Calculated properties

ordered Al1.5Ga0.5S3 (P1, no. 1) by WC => atomic volume 21 Å3/atom
Bi2 In1 Pd8 (Immm, no. 71) by r2SCAN (remark: metallic, and in good metals electrons carry most of the heat) => ratio of bulk to shear moduli (K/G) 3.63, longitudinal sound velocity 3.98 km s⁻¹, v_t 1.78 km s⁻¹, mean acoustic wave velocity 2.01 km s⁻¹, Debye characteristic temperature 230 K, amorphous limit of the lattice thermal conductivity 0.62 W/m-K
Cl5 Cs3 Fe1 (I4/mcm, no. 140) by r2SCAN+U+rVV10 => formation energy per atom -2.0 eV/atom
As3 C3 Ta2 Ti4 (C2/c, no. 15) by r2SCAN => Ti 3d partial density of states at the Fermi level per eV per Ti atom 0.61, Ta 5d partial density of states at the Fermi level per eV per Ta atom 0.45, C 2p partial density of states at the Fermi level per eV per C atom 0.061, As 4s partial density of states at the Fermi level per eV per As atom 0.012, As 4p partial density of states at the Fermi level per eV per As atom 0.17
SrMg2N2 (P-3m1), +1.5% uniaxial strain along [1-100] by r2SCAN => ⟨ε_⊥⟩ -0.310 %
Fe2 Mn2 Ni1 Pd2 (I4mm, no. 107) by MACE-MPA-0 (machine-learned potential) => VRH shear modulus G 52.15 GPa, modulus of elasticity (Hill average) 136.9 GPa, maximum phonon frequency at Γ (simulation cell) 237.9 1/cm, polycrystalline Poisson's ratio ν (Hill average) 0.312, longitudinal wave velocity of the polycrystalline aggregate 4.578 km s⁻¹, polycrystalline shear wave velocity 2.393 km s⁻¹
BaYAuSe3 (P21/m) by r2SCAN+rVV10 => ⟨q_Bader⟩(Ba) 1.45 e, ⟨q_Bader⟩(Y) 1.96 e, ⟨q_Bader⟩(Au) -0.15 e, ⟨q_Bader⟩(Se) -1.09 e
Br12 Cs4 Li1 Mn3 (Im-3m, no. 229) by r2SCAN+U+rVV10 => m(Mn) 4.40 μ_B
Au1 Na1 Se3 Th1 (Cmcm, no. 63) by r2SCAN+rVV10 shifted to the HSE06 gap => long-wavelength index of refraction 2.69, electronic contribution to the dielectric constant 7.26, refractive index at a wavelength of 589 nm 3.01, Δn(λ → ∞) 0.139, optical anisotropy Δn (589 nm) 0.245, photon energy hν at the 1 per micron onset of direct absorption 2.27 eV
La1 S3 Tm1 (P2_1/m, no. 11) by r2SCAN => bulk modulus 80 GPa
3C-gallium(III) phosphide, carriers: holes by PBEsol, with the gap widened to HSE06's => electronic part of the relative permittivity after widening the bandgap to that of HSE06 9.4, ε_static (E_g widened to the HSE06 value) 11.5
C2 Co1 O6 Sr1 (P-1, no. 2) by r2SCAN+U (remark: has imaginary modes; without LO-TO splitting) => highest-frequency Γ mode without LO–TO splitting 1421 1/cm
Ca2 Li1 N4 Tc1 (Pmn2_1, no. 31) by r2SCAN => density-of-states mass of conduction electrons 3.8 m₀, conduction-band effective DOS at 300 K 1.9e+20 cm^-3, splitting between the lowest and second-lowest conduction bands 0.00 eV, hole effective mass m_h* 6.7 m₀, valence-band density-of-states effective mass 8.5 m₀, effective density of states at the valence band edge at 300 K 6.2e+20 cm^-3
Ba2 La1 Mo1 O6 (C2/m, no. 12) by r2SCAN+U => modulus of rigidity 42.7 GPa, E-modulus 115 GPa, lateral contraction ratio ν 0.35, mass density 6.29 g/cm³, bulk modulus B 128 GPa, universal anisotropy 0.97
Sc1 Y1 Zn1 (Pnma, no. 62) by r2SCAN => electronic density of states at the Fermi level N(E_F) 0.25 per eV per atom
Ag4 Mg1 Sc1 (C2/m, no. 12) by r2SCAN => electronic density of states at the Fermi level N(E_F) 0.45 per eV per atom
Ce1 H4 Sr1 (P4/mmm, no. 123) by r2SCAN (remark: the crystal is unstable) => ΔE for H2 release 1.75 eV per molecule
ordered Mg0.6Zn0.4Te (I-4m2, no. 119) by r2SCAN => formation energy per atom -0.8 eV/atom
C15 ZrMo2 (Fd-3m), (111) surface by the study of adsorption in HSE06 (starting from r2SCAN's structures) => E_ad of H using HSE06 -0.919 eV
lead ferrotantalate (Pb2FeTaO6) (Pmm2, no. 25) by SCAN+rVV10 (remark: not the ground state) => maximum local spin moment 4.130 μ_B; vs lab value: Pb2FeTaO6 (alloy, R3m): ordered moment 3.08 μB (for Fe, 10 K, neutron powder diffraction)
O5 S1 Sb1 (P-1, no. 2) by r2SCAN => highest polar longitudinal optical phonon frequency 1262 1/cm
Mg2RuIn (Immm) by r2SCAN => absorption cross section per unit volume of a small sphere in water from 400 to 700 nm 11 μm²/μm³, absorption cross section per unit volume of a small sphere in water from 700 to 1350 nm 7.7 μm²/μm³
Pm-3m BaNbO3(100) on Pbam PbZrO3(001) by r2SCAN+rVV10 => d_min (film–substrate) 2.10 Å, interface dipole potential -0.15 eV
KHg2-type SrAl2, (1 0 1) slab, Sr termination above 2 Al by r2SCAN => Sr surface-atom displacement along the outward normal, referenced to the slab center -0.07 Å
Se4 Si1 Tl4 (C2/c, no. 15) by r2SCAN+rVV10 shifted to the HSE06 gap => calculated optical absorption onset relative to E_g 0.26 eV, photon energy hν at the 10 per micron onset of direct absorption 2.38 eV, linear absorption coefficient (direct transitions, 589 nm) 1.9 per μm, ideal solar conversion efficiency of a 0.5 micron thick PV cell without phonon-assisted absorption 18.9 %
Cs2 Hg1 Se2 (Pbam, no. 55) by r2SCAN0 => calculated E_g (direct) 3.75 eV; vs lab value: optical gap 3.0 eV (at an unstated temperature, by diffuse reflectance, on a powder)
Al2 O9 V4 (C2/c, no. 15) by r2SCAN+U (remark: has imaginary modes; without LO-TO splitting) => highest-frequency Γ mode without LO–TO splitting 722 1/cm
Ba3Al(BO3)3 (R-3), Mg on Al's site, site 3a at 0 0 0 by r2SCAN with HSE06 band edges (remark: further charges may be stable) => unpaired electron number in the q = 0 state 1, unpaired electron number in the q = -1 state 0.00
V2Pd6Au (C2/m) by r2SCAN => principal component of the electric field gradient at the vanadium site -1.33 ×10²¹ V/m², V-site field-gradient asymmetry parameter 0.58, magnitude of the V quadrupole coupling constant 1.68 MHz, highest V NQR frequency 0.347 MHz
In5 Sn6 (C2/m, no. 12) by r2SCAN => electronic density of states at the Fermi level N(E_F) 0.42 per eV per atom
Ga1 Lu5 S9 (P-1, no. 2), Ga_S defect, Wyckoff 2i, x = 0.35, y = 0.68, z = 0.28, growth conditions giving the defect its lowest formation energy by r2SCAN with HSE06 band edges => defect formation energy of the +3 charge state for E_F at the valence band edge -0.35 eV, defect formation energy of the +2 charge state for E_F at the valence band edge 0.60 eV, defect formation energy of the +1 charge state for E_F at the valence band edge 1.91 eV, defect formation energy of the -1 charge state for E_F at the valence band edge 6.66 eV, defect formation energy of the -2 charge state for E_F at the valence band edge 9.97 eV
Au1 Pd2 Sc4 Zn1 (R-3m, no. 166), (10-11) slab, Sc termination above Zn by r2SCAN => work function φ 3.3 eV